| formula | space group | system | theory | remark | result | experiment |
|---|---|---|---|---|---|---|
| Ba2AlTaO6 | Fm-3m | - | rSCAN | - | calculated minimum direct band gap 4.087 eV | - |
| A15 Mo₃Al | Pm-3n | - | PBEsol+DMFT | - | largest local d moment surviving at long times in the paramagnet 0.078 μB; largest instantaneous d-shell magnetic moment 1.755 μB; ratio of the quasiparticle effective mass to the band mass 1.104 | - |
| HgInSeCl | P3m1 | - | r2SCAN+rVV10 | - | n(Hg 5d) per atom summed over filled states 10; occupied Hg 5d band centre relative to the VBM -4.48 eV; n(In 5s) per atom summed over filled states 1.0; occupied In 5s band centre relative to the VBM -6.71 eV; n(In 5p) per atom summed over filled states 1.5; n(Se 4p) per atom summed over filled states 4.5 | - |
| trigonal Si₃N₄ (10-10) on top of rhombohedral NaLuS₂ (10-14) | - | - | r2SCAN+rVV10 | - | work of separation 1.27 J/m2; shortest distance across the interface 2.13 Å; interfacial dipole 0.497 eV | - |
| zincblende GaAs | - | Ptᵢ migration, net charge 0 | r²SCAN | - | migration energy for three-dimensional diffusion 0.56 eV | - |
| Cs2FeSe2O6 | R-3m | - | PBEsol+DMFT | - | largest local d moment surviving at long times in the paramagnet 3.865 μB; largest instantaneous d-shell magnetic moment 3.885 μB | - |
| gaspéite (NiCO₃) | - | - | r2SCAN+U shifted to the HSE06 gap | - | refractive index extrapolated to infinite wavelength 1.82; optical permittivity ε_opt 3.32; refractive index at a wavelength of 589 nm 1.85; static electronic birefringence 0.223; 589 nm birefringence 0.236; Abbe number (νd) 46 | refractive index 1.721 (at 589 nm, along c, optical examination in visible light) |
| CaIrPd | Imma | - | HSE06 | doubtful: it includes the strain energy of another functional's geometry | formation energy from the elements -0.57 eV/atom | - |
| rhombohedral SmOF | - | O on the F site (O_F) | r2SCAN with HSE06 band edges | - | ZPL position for electron capture by a center of charge 0 5.12 eV; lattice reorganization energy λ (e⁻ capture, initial q = 0) 1.29 eV; mean energy of the phonons coupled to electron capture by a center of charge 0 42 meV; lower-bound Huang-Rhys factor for capture of an electron by the defect with charge 0 30.5; classical barrier for nonradiative electron capture in the 0 charge state 2.82 eV; peak emission energy Eem for electron capture at charge 0 (if radiative) 3.82 eV | - |
| ZrIr₂In₇ | I4/mmm | - | r²SCAN | - | elastic stiffness C11 163 GPa; elastic stiffness C12 62.9 GPa; elastic stiffness C13 78.2 GPa; elastic stiffness C33 158 GPa; elastic stiffness C44 47.3 GPa; elastic stiffness C66 40.4 GPa | - |
| MgPd₆Al | P4/mmm | - | r²SCAN | - | ⟨ε2^inter⟩ (800–2500 nm) 36 | - |
| tetragonal Ag₂BaGeS₄ (001) on top of cubic antiperovskite Ca₃PN (110) | - | - | r2SCAN+rVV10 | - | work of separation 0.96 J/m2; shortest distance across the interface 2.12 Å; interfacial dipole 1.73 eV | - |
| SrNb₈O₁₄ | Pbam | at 600 K | r²SCAN | - | median mean free path (MFP) of heat-conducting phonons 7.1 nm; median group velocity of heat-carrying phonons 2.7 km/s; median phonon lifetime (heat-carrying modes) 2.5 ps | - |
| Fe₃Si₂O₈ | P2₁/c | at 300 K | r2SCAN+U | - | lattice thermal conductivity 7.1 W/(m K); isotopically pure lattice thermal conductivity 7.2 W/(m K); lattice thermal conductivity κL for 100 nm grains 4.8 W/(m K); lattice component of thermal diffusivity 2.7 mm²/s; volumetric heat capacity at constant volume 2.60 MJ/(m³ K); heat-capacity-weighted relative anharmonic linewidth (% of phonon frequency) 1.7 | - |
| orthorhombic LaYO₃ (100)/cubic ScF₃ (110) | - | - | r2SCAN+rVV10 with HSE06 band edges | - | hole barrier from LaYO₃ into ScF₃ 3.11 eV; electron barrier from ScF₃ into LaYO₃ 0.67 eV | - |
| CaVN₂ | R-3m | - | GGA-PBEsol | - | volume per atom 10.5 Å³ per atom | - |
| CsICl2 | P63/mmc | - | r²SCAN | - | one-third of the trace of the high-frequency dielectric tensor 2.349; long-wavelength refractive index n∞ averaged over polarisation directions 1.533; refractive index difference ne − no 0.365 | CsICl2 (R-3m): refractive index 2.15 (at 589 nm, along c) |
| Pd₄Au₃Sn | I4/mmm | - | PET-OMAD-S (machine-learned potential) | - | formation energy from the elements -0.30 eV/atom | - |
| C₁₂H₉FOS₂ | P2₁ | - | r2SCAN+rVV10 | - | effective mass of holes in the b direction 5.9 m_e; m* of holes at 5° from the a-axis 13 m_e; hole effective mass at 5° from the c* axis 30 m_e | - |
| Nb2Ga0.5Sn0.5C | P63/mmc | random alloy | r²SCAN | - | E_mix -0.2 meV per atom; enthalpic interaction parameter -0.004 eV per shared site; ρ 8.00 g/cm3; volume expansion relative to Vegard's rule -0.1 % | - |
| ZrTiO4 | P2/c | - | r²SCAN | - | E(VB) − E(VB−1) 0.00 eV | - |
| Rb3La2NdTe6 | C2/m | - | r2SCAN+rVV10 | - | formation energy from the elements -1.72 eV/atom | - |
| Ca2CrTaO6 | P21/c | - | r2SCAN+U shifted to the HSE06 gap | - | refractive index extrapolated to infinite wavelength 2.07; optical permittivity ε_opt 4.28; refractive index at a wavelength of 589 nm 2.12; static electronic birefringence 0.008; 589 nm birefringence 0.009; Abbe number (νd) 32 | - |
| Ca₃FeCl₈ | C222 | - | r2SCAN+U+rVV10 | - | energy above the convex hull 46 meV per atom; ρ 2.30 g/cm3 | - |
| VCoPt₁₄ | P4/mmm | - | r²SCAN | - | dNN(V–Pt) 2.71 Å; dNN(Co–Pt) 2.72 Å; NN Pt–Pt separation 2.72 Å | - |
| orthorhombic NaClO₄ | Cmcm | - | r²SCAN | - | hole effective mass along a 3.6 m_e; effective mass of holes in the b direction 5.1 m_e; hole effective mass along [001] 17 m_e | - |
| ordered GeS₁.₅Se₀.₅ | Pm | - | r2SCAN+rVV10 | - | lowest zone-centre optic mode frequency (negative when imaginary) 101.5 cm-1 | - |
| NaMnGeF₅ | C2/c | - | r2SCAN+U | - | VB1–VB2 splitting in the spin channel of the VBM 0.02 eV | - |
| orthorhombic Sr₂Si (010)/rhombohedral KPrTe₂ (0001) | - | - | r2SCAN+rVV10 with HSE06 band edges | 4f levels left out | hole barrier from Sr₂Si into KPrTe₂ 1.32 eV; electron barrier from KPrTe₂ into Sr₂Si 0.51 eV | - |
| TaNi7 | I4/mmm | on the lattice of TaPd7 | GGA-PBEsol | - | average nearest-neighbor distance 2.696 Å; average nearest-neighbor distance at the 12-coordinate Ni site 2.761 Å | - |
| ordered Zr₀.₇₅Ti₀.₂₅N | I4/mmm | - | PBEsol+DMFT | - | largest local d moment surviving at long times in the paramagnet 0.190 μB; largest instantaneous d-shell magnetic moment 1.454 μB | - |
| La₂YIn₃Te₆ | C2/m | - | r2SCAN+rVV10 | - | electron effective mass 0.70 m_e | - |